Simulation summary

At the PBEsol level, RbSnH2 (C2) shows a volume per atom of 27.8 A^3/atom.

At the PET-OMAD-S (machine-learned potential) level, Ca₃LaSe₄ (#65) (-2.25% uniaxial strain along [010]) shows a volume per atom of 25.4 A^3/atom.

According to r2SCAN, BiZn₂O₂(PO₄) (#62) has a volume per atom of 12.3 A^3/atom.

According to r2SCAN, SrAlSi₂ (#164) has a volume per atom of 22.9 A^3/atom.

According to r2SCAN, CsAg (#225) has a volume per atom of 54.9 A^3/atom.

At the r2SCAN level, In₃AlAs₂Sb₂ (#156) (+1% uniaxial strain along [0001]) shows a volume per atom of 30.4 A^3/atom.

According to Stillinger-Weber (force field), zinc-blende GaN (F-43m) (-2.4% biaxial strain in the (001) plane) has a volume per atom of 11.2 A^3/atom. Experiment gives unstrained GaN (P63mc) a volume of 11.52 Å³/atom (diffraction).

According to r2SCAN, Sc₃Ir₂CuAl₃ (#189) has a volume per atom of 16.7 A^3/atom.

At the r2SCAN level, CaIn₂SnN₄ (#121) shows a volume per atom of 16.0 A^3/atom.

At the r2SCAN level, TlCo₂PtO₆ (#63) shows a volume per atom of 14.2 A^3/atom.

According to OFR2, BeZnTe₂ (#115) has a volume per atom of 25.0 A^3/atom.

According to HSE03, BaPb2SrO4 (P4/mmm) has a volume per atom of 18.4 A^3/atom.

According to PBEsol, B₄N₂PAs (#156) (at 3 GPa) has a volume per atom of 9.0 A^3/atom.

According to r2SCAN+rVV10, C₂₀H₁₂N₂O₈ (#2) has a volume per atom of 9.8 A^3/atom. Experimentally, C20H12N2O8 (P-1) has a volume of 10.38 Å³/atom (296 K, diffraction).

At the HSE06 level, ferroelectric lithium metaniobate shows a volume per atom of 10.5 A^3/atom. Experimentally, it has a volume of 10.61 Å³/atom (293 K, diffraction).

According to r2SCAN, Ti₂FeIrSb₂ (#160) has a volume per atom of 18.6 A^3/atom.